Experimental results

composition	unit-cell volume (experimental) [Å³]
SrPd3O4 (NaxPt3O4 type, Pm-3n, 16 atoms per cell, X-ray powder diffraction)	197.7
Mg3Al2(SiO4)3 (pyrope garnet, Ia-3d, 160 atoms per cell)	1533
Co2FeSi (Fm-3m, Z = 4, bulk)	179.4
CsPrZnTe3 (Cmcm, 24 atoms per cell, 153 K, X-ray diffraction)	891.6
FeWN2 (P63/mmc, 8 atoms per cell, powder diffraction)	78.41
CsC3O3N7 (Pca21, Z = 4, 153 K, diffraction)	805.8
C5H5N2 (P21212, 48 atoms per cell, 300 K, diffraction)	459.9
C16H11ClO (P1, 29 atoms per cell, 100 K, diffraction)	296.4
Dy5Sb3 (D8_8, P63/mcm, 16 atoms per cell)	426.9
PdCu (skaergaardite, cubic, Pm-3m, 2 atoms per cell)	27.04
Ta3Se12I (P4/mnc, 64 atoms per cell, single crystal, 300 K, single-crystal X-ray diffraction)	1708
CeMgTl (P-62m, Z = 3, diffraction)	245.9
C8H8BrN3O2S (P-1, 46 atoms per cell, 292 K, diffraction)	533.1
B2O3 (P3121, 15 atoms per cell)	135.8
K2Hg3Ge2S8 (C2, Z = 2, 293 K, diffraction)	772.7
Ti5Si3 (P63/mcm, 16 atoms per cell)	247.3